Computed values

Task: estimate the PBEsol result for zinc-blende CdS (+2% biaxial strain in the (111) plane).
Answer: calculated E$_g$ 0.87 eV
Experiment gives unstrained CdS (sphalerite, F-43m) a band gap of 2.42 eV (298 K).

Q: What does PBEsol give for Br4 Cs2 In1 K1 in P2/m (at 4.5 GPa)?
A: The calculated E$_g$ is 2.64 eV.

Q: What does HSE06+D3(BJ) give for Ti3S2Se4 in P3m1?
A: The calculated E$_g$ is 0.00 eV.

Task: estimate the r2SCAN result for Ge2 Sc1 Y1 in Pmc2$_1$.
Answer: calculated E$_g$ 0.00 eV

Q: What does HSE06 give for Bi1 Sb3 Te6 in P2$_1$/m?
A: The calculated E$_g$ is 0.61 eV.
In the lab, Bi1 Sb3 Te6 (alloy, R-3m) shows a band gap of 0.17 eV (FTIR absorption edge).

Q: What does HSE06 give for Mg2 O7 V2 in C2/m?
A: The calculated E$_g$ is 3.92 eV.

Task: estimate the HSE06 result for La2OsPtP2O2 in P-4m2.
Answer: calculated E$_g$ 0.00 eV

Q: What does N12-SX give for Ag1 Cl6 Cs1 Fr1 Tl1 in F$\bar{4}$3m?
A: The calculated E$_g$ is 0.53 eV.

Q: What does HSE06 give for FrCmTe4 in P4/nbm?
A: The calculated E$_g$ is 0.83 eV.

Q: What does HSEsol give for Cd24 Mg5 Se30 Sn1 in C2?
A: The calculated E$_g$ is 0.90 eV.

Task: estimate the RS-DDH result for rutile MgF$_2$ in P4$_2$/mnm.
Answer: calculated E$_g$ 12.73 eV
In experiments on it, the band gap is 12.2 eV.

Task: estimate the HSE06 result for Ca1 Se6 Sr5 in C2/m.
Answer: calculated E$_g$ 3.04 eV